Calculations on Cs2NiP2S6 [P21/c] with r²SCAN+rVV10 yield an antiferromagnetic transition temperature of 4.7 K, a MFA critical temperature Tc of 7.0 K, a TCW of -9.2 K, a magnon bandwidth of 2.1 meV, a speed of the fastest magnons of 1.9 km s⁻¹ and a lowest magnon velocity of 0.82 km s⁻¹.
With r²SCAN+U, we obtain for SrNi2(PO4)2·2H2O [C2/m] an antiferromagnetic transition temperature of 9.5 K, a MFA critical temperature Tc of 19 K, a TCW of 8.9 K, a magnon bandwidth of 8.6 meV, a speed of the fastest magnons of 1.1 km s⁻¹ and a lowest magnon velocity of 0.34 km s⁻¹.
Calculations on BrClF4Fr2Os [Fmm2] with r2SCAN meta-GGA yield an antiferromagnetic transition temperature of 3.3 K, a MFA critical temperature Tc of 5.4 K, a TCW of -6.8 K, a magnon bandwidth of 1.5 meV, a speed of the fastest magnons of 1.1 km s⁻¹ and a lowest magnon velocity of 0.31 km s⁻¹.
Calculations on F6NaOs [Fm-3m] with r2SCAN meta-GGA yield an antiferromagnetic transition temperature of 1.2 K, a MFA critical temperature Tc of 3.8 K and a TCW of -11 K.
With r²SCAN+U+rVV10, we obtain for CsI3V [P63/mmc] an antiferromagnetic transition temperature of 27 K, a MFA critical temperature Tc of 250 K and a TCW of -259 K. In experiments on CsI3V (P63/mmc), the Néel temperature is 32 K (CsNiCl3 type, interchain ordering).
Calculations on Ca2RhSnO6 [P21/c] with r2SCAN meta-GGA yield an antiferromagnetic transition temperature of 37 K, a MFA critical temperature Tc of 45 K, a TCW of -0.080 K, a magnon bandwidth of 35 meV, a speed of the fastest magnons of 11 km s⁻¹ and a lowest magnon velocity of 7.9 km s⁻¹.
Calculations on K2NiF4-type F4NiRb2 with r²SCAN+U yield an antiferromagnetic transition temperature of 69 K, a MFA critical temperature Tc of 169 K, a TCW of -174 K, a magnon bandwidth of 43 meV and a speed of the fastest magnons of 19 km s⁻¹. When it is measured, the Néel temperature is 90 K.
With r2SCAN meta-GGA, we obtain for CoFrK2O2 [I4/mmm] an antiferromagnetic transition temperature of 2.1 K, a MFA critical temperature Tc of 8.6 K and a TCW of -28 K.
With r²SCAN+U, we obtain for K2NiF4 [I4/mmm] an antiferromagnetic transition temperature of 78 K, a MFA critical temperature Tc of 193 K, a TCW of -199 K, a magnon bandwidth of 50 meV and a speed of the fastest magnons of 21 km s⁻¹. In the lab, it shows a Néel temperature of 97.2 K (single crystal, neutron scattering).
With r2SCAN meta-GGA, we obtain for CrHfLiSe4 [P2/m] an antiferromagnetic transition temperature of 56 K, a MFA critical temperature Tc of 111 K, a TCW of 42 K, a magnon bandwidth of 37 meV, a speed of the fastest magnons of 5.6 km s⁻¹ and a lowest magnon velocity of 1.5 km s⁻¹.
With r2SCAN meta-GGA, we obtain for FeZnAl2 [P4/mmm] an antiferromagnetic transition temperature of 515 K, a MFA critical temperature Tc of 728 K, a TCW of -987 K and a magnon bandwidth of 468 meV.
Calculations on FeMg2Y2 [I4/mmm] with r2SCAN meta-GGA yield an antiferromagnetic transition temperature of 538 K, a MFA critical temperature Tc of 846 K and a magnon bandwidth of 324 meV.
Calculations on Br4CuTl2 [P4/mmm] with r²SCAN+U+rVV10 yield an antiferromagnetic transition temperature of 64 K, a MFA critical temperature Tc of 103 K, a TCW of -103 K, a magnon bandwidth of 53 meV, a speed of the fastest magnons of 41 km s⁻¹ and a lowest magnon velocity of 8.2 km s⁻¹.
Calculations on NiHfF6 [R-3] with r²SCAN+U yield an antiferromagnetic transition temperature of 3.4 K, a MFA critical temperature Tc of 4.5 K, a TCW of -4.6 K, a magnon bandwidth of 1.2 meV and a speed of the fastest magnons of 0.81 km s⁻¹.
With r2SCAN meta-GGA, we obtain for AlCuLaO5Sr [Pbcm] an antiferromagnetic transition temperature of 217 K, a MFA critical temperature Tc of 438 K, a TCW of -283 K, a magnon bandwidth of 504 meV and a speed of the fastest magnons of 160 km s⁻¹.
Calculations on sodium tetrachloroferrate(III) (NaFeCl4) [P212121] with r²SCAN+U+rVV10 yield an antiferromagnetic transition temperature of 12 K, a MFA critical temperature Tc of 17 K, a TCW of -11 K, a magnon bandwidth of 2.2 meV, a speed of the fastest magnons of 0.79 km s⁻¹ and a lowest magnon velocity of 0.51 km s⁻¹.
With r²SCAN+U, we obtain for BaNiCo2F8 [P-1] an antiferromagnetic transition temperature of 28 K, a MFA critical temperature Tc of 55 K, a TCW of -35 K, a magnon bandwidth of 18 meV, a speed of the fastest magnons of 1.3 km s⁻¹ and a lowest magnon velocity of 0.49 km s⁻¹.
With r²SCAN+U, we obtain for Bi2NiO6Y [R3] an antiferromagnetic transition temperature of 50 K, a MFA critical temperature Tc of 101 K, a TCW of 101 K and a magnon bandwidth of 26 meV.
Calculations on Ba2MoO6Sc [I4/mmm] with r²SCAN+U yield an antiferromagnetic transition temperature of 38 K, a MFA critical temperature Tc of 94 K, a TCW of -97 K, a magnon bandwidth of 49 meV and a speed of the fastest magnons of 31 km s⁻¹.
Calculations on MnO2Ra [P3121] with r2SCAN meta-GGA yield an antiferromagnetic transition temperature of 307 K, a MFA critical temperature Tc of 470 K, a TCW of -501 K, a magnon bandwidth of 52 meV and a speed of the fastest magnons of 18 km s⁻¹.
With r²SCAN+U+rVV10, we obtain for Cl4LiNi [P-1] an antiferromagnetic transition temperature of 29 K, a MFA critical temperature Tc of 37 K, a TCW of -4.0 K, a magnon bandwidth of 24 meV, a speed of the fastest magnons of 8.6 km s⁻¹ and a lowest magnon velocity of 5.1 km s⁻¹.
Calculations on CdIrAsO6 [P-31c] with r2SCAN meta-GGA yield an antiferromagnetic transition temperature of 195 K, a MFA critical temperature Tc of 323 K, a TCW of 293 K, a magnon bandwidth of 140 meV, a speed of the fastest magnons of 8.9 km s⁻¹ and a lowest magnon velocity of 2.9 km s⁻¹.
Calculations on Na2CdCoO4 [I-4] with r²SCAN+U yield an antiferromagnetic transition temperature of 32 K, a MFA critical temperature Tc of 75 K, a TCW of -92 K, a magnon bandwidth of 14 meV and a speed of the fastest magnons of 8.0 km s⁻¹.
Calculations on manganosite (manganous oxide) with r2SCAN meta-GGA yield an antiferromagnetic transition temperature of 138 K, a MFA critical temperature Tc of 211 K and a TCW of -582 K. Measurements on it find a Néel temperature of 120 K (powder, approximate, polarized neutron diffraction) and a Curie-Weiss temperature of -610 K (fcc).
With r2SCAN meta-GGA, we obtain for Ba3Mn2PtO9 [R-3m] an antiferromagnetic transition temperature of 98 K.
Calculations on Ba2NiO6Te [R-3m] with r²SCAN+U yield an antiferromagnetic transition temperature of 5.4 K, a MFA critical temperature Tc of 29 K and a TCW of -75 K. In the lab, it shows a Néel temperature of 8.6 K (roughly, by magnetometry, on a polycrystal) and a Curie-Weiss temperature of -128 K (along c, from the magnetic susceptibility, on a single crystal).
Calculations on RbTcHCl6 [P1] with r²SCAN+rVV10 yield an antiferromagnetic transition temperature of 23 K, a MFA critical temperature Tc of 33 K, a TCW of -35 K, a magnon bandwidth of 5.8 meV, a speed of the fastest magnons of 3.6 km s⁻¹ and a lowest magnon velocity of 2.4 km s⁻¹.
Calculations on Cl9HgK3Mn2 [P-3m1] with r²SCAN+U+rVV10 yield an antiferromagnetic transition temperature of 50 K, a MFA critical temperature Tc of 98 K, a TCW of -177 K, a magnon bandwidth of 13 meV, a speed of the fastest magnons of 8.4 km s⁻¹ and a lowest magnon velocity of 2.3 km s⁻¹.
Calculations on Ca2CuWO6 [P21/c] with r²SCAN+U yield an antiferromagnetic transition temperature of 13 K, a MFA critical temperature Tc of 23 K, a TCW of -25 K, a magnon bandwidth of 12 meV, a speed of the fastest magnons of 12 km s⁻¹ and a lowest magnon velocity of 3.5 km s⁻¹.
Calculations on MnMo2O8 [P-1] with r²SCAN+U+rVV10 yield an antiferromagnetic transition temperature of 4.6 K, a MFA critical temperature Tc of 13 K, a TCW of 10 K, a magnon bandwidth of 4.3 meV, a speed of the fastest magnons of 0.52 km s⁻¹ and a lowest magnon velocity of 0.09 km s⁻¹.
With r2SCAN meta-GGA, we obtain for AlFeO8W2 [P-1] an antiferromagnetic transition temperature of 284 K, a MFA critical temperature Tc of 447 K, a magnon bandwidth of 350 meV, a speed of the fastest magnons of 20 km s⁻¹ and a lowest magnon velocity of 7.6 km s⁻¹.
Calculations on NiO10U3 [P-1] with r²SCAN+U yield an antiferromagnetic transition temperature of 11 K, a MFA critical temperature Tc of 18 K, a TCW of 9.5 K, a magnon bandwidth of 8.4 meV, a speed of the fastest magnons of 2.2 km s⁻¹ and a lowest magnon velocity of 0.29 km s⁻¹.